DFT results

We ran GGA-PBE on Zn2MgS2Se (P3m1, No. 156) ((0001) plane strained biaxially by -3%) and found that its ε(0) is 9. When Pa2CoO6 (C2/c, No. 15) is calculated with r2SCAN+U, the incompressibility is 156 GPa. We ran GGA-PBEsol on Y6Se5 (C2/m, No. 12) (wavelength: 633, thickness: 10) and found that its C* (CIE L*C*h) is 17, its flat-surface absorptance averaged over the solar spectrum is 40 %, its visible light transmission (VLT) at 10 nm film thickness is 49 %, its hyperbolic window width ΔE is 0.00 eV, its polarization-dependent reflectance difference (633 nm) is 4 points and its ⟨σ_abs⟩/V over the 400–700 nm band for a small sphere in H₂O is 39.7 μm² per μm³. We ran PET-MAD-S 1.6+D3(BJ) (machine-learned potential) on a sheet of aluminium chloride (C2/m, No. 12) (number of layers: 1) and found that its cleaving energy is 0.2 J/m2. When K2NaAlN2 (Ibam) is calculated with r²SCAN, the magnetization M is 0.0 μ_B/atom. When SnLa2Sb4 (P-4m2, No. 115) is calculated with r2SCAN+rVV10, the calculated density is 6.62 g/cm3, the decomposition energy (negative if stable) is 65 meV atom⁻¹, the atomisation energy per atom is 4.13 eV atom⁻¹ and the total density of states (TDOS) at EF is 0.31 per eV per atom. We ran GGA-PBEsol on body-centered cubic niobium (uniaxial strain ε = -2% along [110]) and found that its theoretical band gap is 0.0 eV. In experiments on unstrained Nb (Im-3m), the band gap is 0 eV (a metal, no gap). When bismuth telluroiodide (P-3m1, No. 164) is calculated with HSE06 with spin-orbit coupling, the SOC-included electronic gap at the HSE06 level is 0.06 eV, the E_inv (HSE06, negative for inverted bands) is 0.06 eV and the HSE06 topologically non-trivial gap is 0.00 eV. We ran PET-OMAD-S (machine-learned potential) on NiAs-type TiAs (P63/mmc) and found that its incompressibility is 117 GPa. When EuCaSrO3 (C2/c, No. 15) is calculated with r²SCAN, the largest atomic magnetic moment is 6.63 μB, the magnetisation μ0M is 0.86 T, the modulus of the electron spin polarization P(EF) is 94 % and the energetic preference for ferromagnetism over the lowest-lying alternative ordering is 8 meV per magnetic atom. When MoZrC2 (P6_3/mmc, No. 194) is calculated with PBEsol, at 300 K with vibrations, the PBEsol volume at room temperature including vibrational effects is 11.26 Å³/atom. We ran GGA-PBE on B1 zirconium nitride ((001) plane strained biaxially by +2.4%) and found that its product of resistivity and electron mean free path in the ab plane is 7.146 10⁻¹⁶ Ω m², its c-axis resistivity–mean free path product is 6.626 10⁻¹⁶ Ω m², its strain energy Es is 22.52 meV atom⁻¹ and its mean biaxial stress (tension positive) is 11.82 GPa. We ran r²SCAN on AuCuRu2 (Pmm2, No. 25) and found that its average volume per atom is 14 Å³/atom. When the (0 0 1) facet of ordered Sn0.25Ge0.75 (C2/m, No. 12) (H-capped slab of thickness 7.2 Å) is calculated with GGA-PBEsol, the theoretical band gap is 1.0 eV. We ran spin-polarised G0W0@r2SCAN (with PBE+U's spin-orbit coupling added) on vanadium antimonate (I4_1md, No. 109) (start: r²SCAN) and found that its conduction band edge spin splitting (r2SCAN+G0W0 with SOC) is 0.33 eV and its r2SCAN+G0W0+SOC separation between the conduction band edge and the lowest unoccupied d state is 0.56 eV. When hcp Mg (P63/mmc) (at 0.5 GPa) is calculated with GGA-PBEsol, the average volume per atom is 22 Å³/atom. As measured, Mg (P63/mmc) at ambient pressure has a volume of 23.24 Å³/atom (diffraction). We ran HSE on K3SeS2 (Immm, No. 71) and found that its theoretical direct band gap is 2.40 eV. We ran r²SCAN on FeMn2AgSe4 (I-4, No. 82) and found that its calculated density is 5.02 g/cm3, its decomposition energy (negative if stable) is 6 meV atom⁻¹ and its atomisation energy per atom is 3.64 eV atom⁻¹. We ran r²SCAN on Hg7O6Cl2 (P-1, No. 2) and found that its magnetization M is 0.0 μ_B/atom. We ran GGA-PBEsol on hexagonal sodium antimonide ((0001) plane strained biaxially by +1%) and found that its lowest optical-branch frequency at the BZ center (negative for an imaginary mode) is 45.91 cm-1. When CdSn5Te6 (P3m1) is calculated with r2SCAN+rVV10, the ΔEf is -0.3 eV atom⁻¹. We ran DD-r2SCANH with spin-orbit coupling on WHgBa2O6 (R-3, No. 148) and found that its theoretical band gap is 4.2 eV. When gallium-I (under an applied pressure of 5 GPa) is calculated with GGA-PBE, the lowest optical-branch frequency at the BZ center (negative for an imaginary mode) is 77.85 cm-1. We ran GGA-PBEsol on VLuS4 (I4_1/amd, No. 141) and found that its incompressibility is 65 GPa.